r²SCAN gives fluorite-type LaH2 in Fm-3m (at 2.5 GPa) an electrical resistivity at 300 K of 19.8 μΩ cm. As measured, LaH2 (Fm-3m) at ambient pressure has a resistivity of 30 μΩ cm (295 K). GGA-PBEsol predicts that Mo$_{2}$AsSb in P$\bar{6}$m2 has an electrical resistivity at 300 K of 21.3 μΩ cm.